First-principles data

According to r2SCAN with HSE06 band edges, antisite vanadium on the gallium sublattice in GaVO₄ (Cmcm, No. 63) has an emission width at 300 K (hole capture at charge 0) of 0.56 eV. At the HSE level, B in place of Si at the interface of SiO2 on Si(001), graded model (1.69×10¹⁴ per cm²) (remark: a nearly equal site gives another shift; includes band bending; an idealized interface; this method failed its lab check) shows a potential step from the dopant (rise of SiO2's bands against Si's) of 0.61 eV. Experiment gives unstrained Zr3N4 (I-43d) a volume of 10.94 Å³/atom (diffraction). At the r²SCAN level, Zr3N4 (R-3m) (+0.8% biaxial strain in the (0001) plane) shows a volume of 12 Å³ per atom. At the r²SCAN level, La₂Co₂O₃Te₂ (I4/mmm, No. 139) shows a magnetic moment of 0.0 μB per atom. At the r²SCAN level, BaSrPt2 (P-6m2) shows a quadrupole coupling size (Sr) of 48.8 MHz and a highest NQR line (Sr) of 8.13 MHz. At the r²SCAN level, Sc2HfN3 (P-3m1) shows a resistivity times mean free path along worst axis of 20.7 ×10⁻¹⁶ Ω m². According to r²SCAN, Mg₂ZnSeS₂ (Cmc2₁, No. 36) has a bulk modulus of 61 GPa. According to r²SCAN, Nb₂MoSn (P4₂/mmc, No. 131) has a superconducting gap of 0.53 meV, a gap spread of 76 %, a London penetration depth of 110 nm, a coherence length of 68 nm, a Sommerfeld coefficient with phonon enhancement of 7.3 mJ/(K² mol of formula units) and a states of both spins at Fermi level of 0.48 per eV per atom. At the r²SCAN level, MgRh₆Zn₅ (Immm, No. 71) shows a plasma frequency of 6.35 eV, a rms Fermi velocity of 6.65 ×10⁵ m/s, a resistivity times mean free path of 8.42 ×10⁻¹⁶ Ω m², a lowest plasma frequency of 6.24 eV, a highest plasma frequency of 6.55 eV and a resistivity times mean free path along best axis of 8.02 ×10⁻¹⁶ Ω m². According to r²SCAN, In₂Ta₂O₅ (P2₁/c, No. 14) has a formation energy of -2.3 eV per atom. According to r²SCAN, Ba₃In₄Ge₄ (Immm, No. 71) (remark: elastically unstable) has an elastic constant (C11) of 65.0 GPa, an elastic constant (C12) of 37.4 GPa, an elastic constant (C13) of 28.0 GPa, an elastic constant (C22) of 59.4 GPa, an elastic constant (C23) of 25.0 GPa and an elastic constant (C33) of 73.6 GPa. According to HSE, the (0001) facet of antarcticite (CaCl₂·6H₂O) (Cl-terminated, with 3 H beneath, from the bulk band edges) has a surface electron affinity of 2.7 eV. At the r2SCAN+rVV10 level, Rb₃MgBr₅ (I4/mcm, No. 140) shows an energy above hull of 10 meV/atom, a cohesive energy of 3.21 eV/atom and a density of 3.64 g/cm³. At the r2SCAN+U level, V₃OF₅ (C2/m, No. 12) (T/K = 600) shows a lattice thermal conductivity of 4.5 W/(m K), an isotopically pure lattice thermal conductivity of 4.5 W/(m K), a lattice thermal conductivity in 100 nm grains of 4.0 W/(m K), a lattice thermal diffusivity of 1.4 mm²/s, an isochoric heat capacity of 3.32 MJ/(m³ K) and a heat capacity weighted anharmonic linewidth percent of frequency of 3.6. At the r²SCAN level, Sr₂PtAg₃ (Cm, No. 8) shows a bulk modulus of 58 GPa. At the r²SCAN level, TiIr₄Al₅ (P4/mmm, No. 123) shows a sizes of spin moments (with spin-orbit coupling, Ti) of 0.46 μB.